First-principles data

DFT-r2SCAN gives MnNi2Rh in P4/mmm an energy above hull (E$_{hull}$) of 42 meV per atom, a cohesive energy (E$_{coh}$) of 4.66 eV per atom, a total density of states (TDOS) at E$_{F}$ of 1.01 per eV per atom, a γ$_{band}$ of 9.56 mJ/(mol K²) and a mass density of 9.42 g cm⁻³.

Experimentally, MoP (P-6m2) has a Sommerfeld coefficient of 2.38 mJ/(mol K²) (from the heat capacity, on a single crystal). PBEsol+DMFT gives MoP in Fm-3m, cubic a γ$_{el}$ of 7.960 mJ/(mol K²).

PET-OMat, harmonic, on a structure that the potential relaxed and DFT didn't predicts that CrBi$_{2}$SbS$_{6}$ in P2$_{1}$/m, monoclinic has a MLIP ratio of the top to the bottom of the first phonon gap (1 if gapless) of 1, a zero-point energy from a machine-learned potential of 32.1 meV per atom and a vibrational entropy at 298 K by a learned potential of 353 J/(mol K).

DFT-r2SCAN gives Na$_{4}$VO$_{5}$H in Pnma, orthorhombic a C$_{V}$,m at 50 K of 42 J/(mol K), a C$_{V}$,m at 100 K of 108 J/(mol K), a C$_{V}$,m at 200 K of 179 J/(mol K), a C$_{V}$,m at 298 K of 211 J/(mol K), a C$_{V}$,m at 600 K of 248 J/(mol K) and a C$_{V}$,m at 1000 K of 260 J/(mol K).

DFT-r2SCAN predicts that Zn$_{5}$Cu$_{7}$Ba in Imm2, orthorhombic has an energy above hull (E$_{hull}$) of 114 meV per atom, a cohesive energy (E$_{coh}$) of 2.84 eV per atom, a total density of states (TDOS) at E$_{F}$ of 0.41 per eV per atom, a γ$_{band}$ of 12.6 mJ/(mol K²) and a mass density of 7.64 g cm⁻³.

DFT-r2SCAN gives Ga$_{3}$Ru$_{2}$Co in P4/mmm, tetragonal an energy above hull (E$_{hull}$) of 54 meV per atom, a cohesive energy (E$_{coh}$) of 4.58 eV per atom, a total density of states (TDOS) at E$_{F}$ of 0.62 per eV per atom, a γ$_{band}$ of 8.70 mJ/(mol K²) and a mass density of 10.06 g cm⁻³.

DFT-r2SCAN gives Ru$_{2}$MgBa$_{3}$O$_{9}$ in P-3m1, trigonal a phonon entropy S$_{ph}$(50 K) of 20 J/(mol K), a phonon entropy S$_{ph}$(100 K) of 81 J/(mol K), a phonon entropy S$_{ph}$(200 K) of 213 J/(mol K), a phonon entropy S$_{ph}$(298 K) of 322 J/(mol K), a phonon entropy S$_{ph}$(600 K) of 555 J/(mol K) and a phonon entropy S$_{ph}$(1000 K) of 738 J/(mol K).

PBEsol+DMFT predicts that rutile NbO$_{2}$ (pressurized to 2.5 GPa) has a γ$_{el}$ of 4.143 mJ/(mol K²).